Calculated properties

Q: What does r2SCAN+rVV10 with HSE06 band edges give for the orthorhombic BaTiO3(100)/hexagonal MoSe2(0001) interface, coincidence cell 2?
A: The barrier height for holes going from the film to the substrate is -1.80 eV and the barrier height for electrons going from the substrate to the film is 0.314 eV.

Task: estimate the r2SCAN meta-GGA result for barium zirconium oxide (Ba6ZrO8) (space group Fm-3m).
Answer: highest polar longitudinal optical phonon frequency 472 1/cm

Q: What does r2SCAN meta-GGA give for a random alloy of Ni0.492Cu0.508 (space group Fm-3m)?
A: The mean nearest-neighbour Ni–Ni distance is 2.47 Å, the average Ni–Cu nearest-neighbor distance is 2.50 Å and the mean nearest-neighbour Cu–Cu distance is 2.50 Å.

Q: What does DFT (PBEsol) give for Sn3Si3N8 (space group R-3m)?
A: The compression modulus is 226 GPa.

Q: What does r2SCAN meta-GGA give for intermetallic Ba7Pd2Ag2 (space group Imm2)?
A: The formation energy from the elements is -0.28 eV per atom.

Task: estimate the vdW-DF3-opt2 result for zirconium niobium nickel silicide (ZrNbNi2Si4) (space group P4mm).
Answer: electronic DOS in a window of about ±0.2 eV centered on the Fermi energy 0.713 states/eV per atom

Task: estimate the HSE06 + SOC result for zirconium triselenide (space group P2_1/m).
Answer: undoped Seebeck coefficient along the best-conducting direction at 600 K -898 uV/K, undoped Seebeck coefficient along the best-conducting direction at 900 K -666 uV/K, S (undoped, second-best conducting axis, 600 K) 878 uV/K, S (undoped, second-best conducting axis, 900 K) 615 uV/K, intrinsic thermopower along the third most conductive direction at 600 K -9 uV/K and intrinsic thermopower along the third most conductive direction at 900 K 69 uV/K

Q: What does HSE06 hybrid DFT give for interstitial H in amorphous Hf2Si2O5N2 (mean over sites) (remark: this method failed its lab check in oxides; a learned potential made the glass)?
A: The (+/-) transition level above the valence band is 2.90 eV and the (+/-) transition level below the conduction band is 1.49 eV.

Q: What does r2SCAN meta-GGA give for intermetallic Ta3W (space group Immm)?
A: The elastic tensor component C44 is 83.4 GPa, the elastic tensor component C55 is 88.0 GPa and the elastic tensor component C66 is 60.8 GPa.

Task: estimate the r2SCAN+rVV10 result for tetragonal TeO2(110) grown on cubic Fe(110) (remark: this method missed its lab check).
Answer: bulk-crystal DC dielectric constant of the film material in the thickness direction 21.1 and bulk electronic dielectric constant of the film material normal to the interface 5.02

Task: estimate the r2SCAN meta-GGA result for Na2CuAsS4 (space group I-4).
Answer: r2SCAN Eg w/o SOC 1.57 eV

Task: estimate the r2SCAN meta-GGA result for strontium niobium oxide (Sr2NbO4) (space group I4/mmm).
Answer: spin polarization P of the electric current (P < 0 for minority spin) 0.00 %, lowest plasma frequency ωp along any direction 0.30 eV, largest plasma energy ħω_p along any direction 3.60 eV, bulk resistivity times mean free path, ρ0λ 28.3 10⁻¹⁶ Ω m², ρ0λ along the optimal transport axis 18.9 10⁻¹⁶ Ω m² and square root of the Fermi-surface average of v_F² 4.61 10⁵ m/s

Task: estimate the GLLB-SC result for gold copper indium oxide (AuCuIn2O4) (space group P-6m2) (at 4 GPa).
Answer: computed lowest direct band-gap energy E_dir 1.946 eV

Task: estimate the r2SCAN+rVV10 result for the NH4AgMoS4(100) surface (space group I-4) (S-terminated, with S and H beneath).
Answer: out-of-plane displacement of outer sulfur atoms (positive away from the slab centre) 0.01 Å

Task: estimate the r2SCAN+U result for CsNp(PO4)2 (space group P-3).
Answer: atomic volume 17.6 Å^3/atom

Task: estimate the r2SCAN with HSE06 band edges result for a Se-on-Cd antisite defect in Cd2OSe (space group I-42d) (remark: further charges may be stable).
Answer: ZPL energy for hole capture by the +1 charge state 0.45 eV, lattice reorganization energy λ (h⁺ capture, initial q = +1) 0.55 eV, mean phonon energy ħω for hole capture at q = +1 18 meV, Huang–Rhys factor (lower bound) for hole capture in the +1 charge state 30.7 and ΔEb (classical, nonradiative hole capture, q = +1) 0.00 eV

Q: What does r2SCAN+rVV10 give for the 1T-zirconium diselenide(0001) surface (space group P-3m1) (Se-terminated, with Zr beneath)?
A: The cleavage energy Ecl is 20.1 meV Å⁻² and the tensile surface stress τ averaged over in-plane directions is -0.1 N/m.

Task: estimate the r2SCAN meta-GGA result for titanium rhodium arsenide (TiRhAs) (space group Pnma).
Answer: mean on-site force constant Φii of Ti 125 N/m, mean on-site force constant Φii of Rh 178 N/m and mean on-site force constant Φii of As 216 N/m

Task: estimate the r2SCAN meta-GGA result for barium nickel nitride (BaNi2N4) (space group Cmmm).
Answer: imaginary part of the interband dielectric function at 0.5 eV 3.5, imaginary part of the interband dielectric function at 0.75 eV 3.8, imaginary part of the interband dielectric function at 1 eV 6.3, imaginary part of the interband dielectric function at 1.25 eV 11, imaginary part of the interband dielectric function at 1.5 eV 9.3 and imaginary part of the interband dielectric function at 2 eV 9.3

Q: What does r2SCAN meta-GGA give for ZrC/GaSb(110)?
A: The interfacial energy is 0.379 J/m2.

Q: What does r2SCAN+rVV10 give for lanthanum titanium gold oxide (La2TiAu4O2) (space group P2_1/m)?
A: The net spin moment is 0.00 μB/atom.

Q: What does PET-OMat-S (machine-learned potential) give for samarium gold germanide (SmAu2Ge2) (space group I4/mmm) (remark: without LO-TO splitting)?
A: The ω_max(Γ) is 258 1/cm.

Q: What does r2SCAN meta-GGA give for barium indium oxide (Ba8In8O19) (space group Cm) (remark: signs depend on the cell's orientation)?
A: The piezo coefficient d31 is 3.2 pC/N, the piezo coefficient d32 is -5.0 pC/N, the piezo coefficient d33 is 0.0 pC/N and the piezo coefficient d35 is 2.5 pC/N.

Q: What does r2SCAN+rVV10 give for C8H10CuN8O6 (space group P-1)?
A: The N 2p electron count per atom (filled states) is 3.3, the VBM-referenced center of mass of the occupied N 2p partial DOS is -5.44 eV, the H 1s electron count per atom (filled states) is 0.6 and the VBM-referenced center of mass of the occupied H 1s partial DOS is -6.71 eV.

Task: estimate the AM05 result for orthorhombic TiNiSi (space group Pnma) (+1.2% shear strain between [010] and [001]).
Answer: electronic DOS in a window of about ±0.4 eV centered on the Fermi energy 0.541 states/eV per atom

Q: What does r2SCAN+rVV10 give for rhombohedral YOF(0001) grown on hexagonal WS2(0001)?
A: The work of separation is 0.276 J/m2, the closest atomic contact across the interface is 3.00 Å and the interface dipole (ID) is 0.0278 eV.

Task: estimate the r2SCAN+rVV10 result for Y6SnAs2Te3 (space group C2/m).
Answer: computed fundamental gap including spin–orbit effects 0.00 eV

Task: estimate the DFT-LDA result for a neutral Sb vacancy defect in calcium antimonide (CaSb) (space group P6_3/mmc) (32-atom cell, Sb-rich) (remark: doubtful: it includes the strain energy of another functional's geometry).
Answer: formation enthalpy 0.90 eV

As measured, Sr2SnO4 (Cmce) at ambient pressure has an optical gap of 4.6 eV (roughly, at an unstated temperature, by optical absorption).
Q: What does r2SCANh+SOC give for strontium orthostannate (space group Cmce) (at 10 GPa)?
A: The computed band-gap energy is 5.27 eV.

Task: estimate the r2SCAN+U result for CuNpF6 (space group P-1).
Answer: atomic volume 14.8 Å^3/atom

In experiments on CaMg2 (P63/mmc), the bulk modulus is 31.4 GPa (Voigt average from measured stiffnesses).
Task: estimate the r2SCAN meta-GGA result for CaMg2 (space group Fd-3m).
Answer: compression modulus 32 GPa

Task: estimate the DFT (PBEsol) result for the (001) surface of CaRh2Si2 (space group I4/mmm).
Answer: surface formation energy 1.37 J/m2